Computed values

crystal & symmetry & theory & remark & result & experiment \\
\hline
cubic AuAgSrBa & F-43m & r2SCAN meta-GGA & - & convex hull distance ΔE_hull 63 meV per atom; cohesion energy 3.01 eV per atom; total density of states (TDOS) at EF 0.74 per eV per atom; Sommerfeld parameter γ from the bare DOS at EF 7.00 mJ/(mol K²); density 7.16 g/cm^3; heat of formation with spin-orbit effects included -0.479 eV per atom & - \\
orthorhombic Fe5B6 & Cmmm & r2SCAN meta-GGA & - & convex hull distance ΔE_hull 54 meV per atom; cohesion energy 5.68 eV per atom; total density of states (TDOS) at EF 0.47 per eV per atom; Sommerfeld parameter γ from the bare DOS at EF 12.2 mJ/(mol K²); density 6.60 g/cm^3 & - \\
orthorhombic Ga4Ni2ScLu & Amm2 & PBEsol+DMFT & - & Sommerfeld coefficient γ 6.560 mJ/(mol K²) & - \\
monoclinic Zn3Mg6Sr & P2_1/m & r2SCAN meta-GGA & - & convex hull distance ΔE_hull 32 meV per atom; cohesion energy 1.74 eV per atom; total density of states (TDOS) at EF 0.39 per eV per atom; Sommerfeld parameter γ from the bare DOS at EF 9.2 mJ/(mol K²); density 3.21 g/cm^3 & - \\
tetragonal Ag4CoY5 & P4/mmm & PBEsol+DMFT & - & Sommerfeld coefficient γ 31.39 mJ/(mol K²) & - \\
tetragonal Y3Cu2CmO8 & P4mm & r2SCAN meta-GGA & - & convex hull distance ΔE_hull 26 meV per atom; cohesion energy 6.23 eV per atom; total density of states (TDOS) at EF 0.10 per eV per atom; Sommerfeld parameter γ from the bare DOS at EF 0.28 ×10⁻⁴ k_B/K per atom; density 7.27 g/cm^3; total magnetic moment 0.00 μB per formula unit & - \\
cubic Ag3Na4RbF12 & Im-3 & r2SCAN meta-GGA & - & convex hull distance ΔE_hull 3 meV per atom; cohesion energy 3.38 eV per atom; total density of states (TDOS) at EF 0.76 per eV per atom; Sommerfeld parameter γ from the bare DOS at EF 36.0 mJ/(mol K²); density 4.27 g/cm^3 & - \\
orthorhombic Sn2Ta3Ti3 & Pmm2 & r2SCAN meta-GGA & - & convex hull distance ΔE_hull 72 meV per atom; cohesion energy 5.74 eV per atom; total density of states (TDOS) at EF 0.80 per eV per atom; Sommerfeld parameter γ from the bare DOS at EF 15.12 mJ/(mol K²); density 10.45 g/cm^3; heat of formation with spin-orbit effects included -0.186 eV per atom & - \\
rhombohedral AgPdMgLa & R3m & r2SCAN meta-GGA & - & convex hull distance ΔE_hull 31 meV per atom; cohesion energy 3.67 eV per atom; total density of states (TDOS) at EF 0.54 per eV per atom; Sommerfeld parameter γ from the bare DOS at EF 5.04 mJ/(mol K²); density 6.82 g/cm^3 & - \\
monoclinic NpMn2Li3S6 & C2/m & r2SCAN meta-GGA & - & convex hull distance ΔE_hull 11 meV per atom; cohesion energy 4.20 eV per atom; total density of states (TDOS) at EF 0.45 per eV per atom; Sommerfeld parameter γ from the bare DOS at EF 12.6 mJ/(mol K²); density 4.29 g/cm^3; heat of formation with spin-orbit effects included -1.420 eV per atom & - \\
Y2TiRh4Ge3 & P-4m2 & r2SCAN meta-GGA & - & convex hull distance ΔE_hull 21 meV per atom; cohesion energy 5.58 eV per atom; total density of states (TDOS) at EF 0.50 per eV per atom; Sommerfeld parameter γ from the bare DOS at EF 11.9 mJ/(mol K²); density 8.05 g/cm^3 & - \\
monoclinic CuNi2Te4S2 & Cm & PBEsol+DMFT & - & Sommerfeld coefficient γ 12.438 mJ/(mol K²) & - \\
amorphous Si36Al32Ti25P7 oxide & - & r²SCAN+rVV10 & a learned potential made the glass & S_vib at room temperature 1.79 k_B per atom; zero-point energy 93.8 meV per atom & - \\
monoclinic HfPuK2Se4 & P2/m & r²SCAN+rVV10 & - & convex hull distance ΔE_hull 30 meV per atom; cohesion energy 4.53 eV per atom; total density of states (TDOS) at EF 0.51 per eV per atom; Sommerfeld parameter γ from the bare DOS at EF 9.68 mJ/(mol K²); density 6.17 g/cm^3; heat of formation with spin-orbit effects included -1.632 eV per atom & - \\
B2 RhHf & - & r2SCAN meta-GGA & - & convex hull distance ΔE_hull 71 meV per atom; cohesion energy 6.78 eV per atom; total density of states (TDOS) at EF 0.86 per eV per atom; Sommerfeld parameter γ from the bare DOS at EF 4.08 mJ/(mol K²); density 13.56 g/cm^3; heat of formation with spin-orbit effects included -0.882 eV per atom & formation enthalpy = -191.6 kJ/mol, or -0.9929 eV/atom (experimental value quoted from Topor and Kleppa); RhHf (phase not stated): Sommerfeld coefficient = 2.5 mJ/(mol K²) (annealed 2 h at 1300 C, low-temperature specific heat) \\
monoclinic Pd3Ba5 & C2/m & r2SCAN meta-GGA & - & convex hull distance ΔE_hull 48 meV per atom; cohesion energy 3.25 eV per atom; total density of states (TDOS) at EF 0.62 per eV per atom; Sommerfeld parameter γ from the bare DOS at EF 11.76 mJ/(mol K²); density 5.67 g/cm^3 & - \\
tetragonal Al8Pd4La & I4/mmm & r2SCAN meta-GGA & - & convex hull distance ΔE_hull 37 meV per atom; cohesion energy 4.51 eV per atom; total density of states (TDOS) at EF 0.30 per eV per atom; Sommerfeld parameter γ from the bare DOS at EF 9.2 mJ/(mol K²); density 6.04 g/cm^3 & - \\
hexagonal AlV4C2As & P-6m2 & r2SCAN meta-GGA & - & convex hull distance ΔE_hull 52 meV per atom; cohesion energy 5.63 eV per atom; total density of states (TDOS) at EF 0.49 per eV per atom; Sommerfeld parameter γ from the bare DOS at EF 9.28 mJ/(mol K²); density 5.78 g/cm^3 & - \\
tetragonal AlScY2O & P4/mmm & r2SCAN meta-GGA & - & convex hull distance ΔE_hull 14 meV per atom; cohesion energy 5.24 eV per atom; total density of states (TDOS) at EF 0.71 per eV per atom; Sommerfeld parameter γ from the bare DOS at EF 8.35 mJ/(mol K²); density 4.49 g/cm^3 & - \\
tetragonal Pt9RhCo2 & P4/mmm & r2SCAN meta-GGA & - & convex hull distance ΔE_hull 5 meV per atom; cohesion energy 5.60 eV per atom; total density of states (TDOS) at EF 0.91 per eV per atom; Sommerfeld parameter γ from the bare DOS at EF 25.7 mJ/(mol K²); density 18.67 g/cm^3; heat of formation with spin-orbit effects included -0.085 eV per atom & - \\
BaRhSnGe & P4/nmm & r2SCAN meta-GGA & - & convex hull distance ΔE_hull 104 meV per atom; cohesion energy 4.33 eV per atom; total density of states (TDOS) at EF 0.38 per eV per atom; Sommerfeld parameter γ from the bare DOS at EF 3.60 mJ/(mol K²); density 6.60 g/cm^3; heat of formation with spin-orbit effects included -0.672 eV per atom & - \\
orthorhombic Ba6PSe4 & Cmcm & r²SCAN+rVV10 & - & convex hull distance ΔE_hull 50 meV per atom; cohesion energy 4.50 eV per atom; total density of states (TDOS) at EF 0.21 per eV per atom; Sommerfeld parameter γ from the bare DOS at EF 5.5 mJ/(mol K²); density 4.74 g/cm^3 & - \\
cubic Os6La4O19 & I23 & r2SCAN meta-GGA & - & convex hull distance ΔE_hull 0.0 meV per atom; cohesion energy 6.18 eV per atom; total density of states (TDOS) at EF 0.03 per eV per atom; Sommerfeld parameter γ from the bare DOS at EF 2.0 mJ/(mol K²); density 8.97 g/cm^3; heat of formation with spin-orbit effects included -2.101 eV per atom & - \\
tetragonal Pt4Ni3Ti & I4/mmm & r2SCAN meta-GGA & - & convex hull distance ΔE_hull 30 meV per atom; cohesion energy 5.65 eV per atom; total density of states (TDOS) at EF 0.96 per eV per atom; Sommerfeld parameter γ from the bare DOS at EF 18.08 mJ/(mol K²); density 15.39 g/cm^3; heat of formation with spin-orbit effects included -0.464 eV per atom & - \\